Te3Ti2 in P-1, triclinic | r2SCAN+rVV10 | states at the Fermi level 0.35 per eV per atom
Mg3O4Zn in Cm, monoclinic, hole transport | HSE06 + spin-orbit coupling | Seebeck coefficient at 600 K (doping 1e+18 per cm³) 786 μV/K | Seebeck coefficient at 600 K (doping 1e+19 per cm³) 588 μV/K | Seebeck coefficient at 600 K (doping 1e+20 per cm³) 392 μV/K | Seebeck coefficient at 600 K (doping 1e+21 per cm³) 209 μV/K
As2Mn in Pnnm, orthorhombic | N12-SX | magnetic moment 0.33 μB per atom
AgCuF3 in P6_3/mmc, hexagonal | r2SCAN meta-GGA | electron density of states mass 2.8 m_e | effective density of conduction states at 300 K 1.2e+20 per cm³ | distance to the next conduction band of its spin 0.00 eV | hole mass 7.6 m_e | hole density of states mass 15 m_e | effective density of valence states at 300 K 1.5e+21 per cm³
N2OScTa in Pmc2_1, orthorhombic | MS-B86bl | hole mass (harmonic mean over directions) 0.662 m_e
GaIn4Sn3Zr8 in I4/mmm, tetragonal | vdW-DF3-opt2 (remark: doubtful: it includes the strain energy of another functional's geometry) | formation energy -0.41 eV per atom
Ba4SbBiO in I4mm | GGA-PBEsol | hole mass (harmonic mean over directions) 0.192 m_e | shear modulus (Hill average) 19.17 GPa | Young's modulus (Hill average) 48.43 GPa | elastic constant C11 64.23 GPa | elastic constant C12 22.87 GPa
O3SrZr in C2/c, monoclinic | HSE06 hybrid DFT | volume 15.5 Å³ per atom; vs expt.: O3SrZr (Pnma): volume = 13.79 Å³/atom (diffraction)
SbSc5Te5 in C2/m, monoclinic, (010) surface plane, outermost layer SbSc5Te5, subsurface SbSc5Te5 | r2SCAN+rVV10 | work function 3.79 eV
Mn8C in Fm-3m | MACE-MPA-0 (machine-learned potential) | lowest optical phonon at the zone centre (negative if imaginary) 60.24 cm⁻¹
Au2BaZn2 in P4/nmm, tetragonal | r2SCAN meta-GGA | absorption of a small sphere in water (400 to 700 nm) 20 μm²/μm³ | absorption of a small sphere in water (700 to 1350 nm) 5.1 μm²/μm³
Cs2LiCmCl6 in Fm-3m | r2SCAN+rVV10 | formation energy -2.47 eV per atom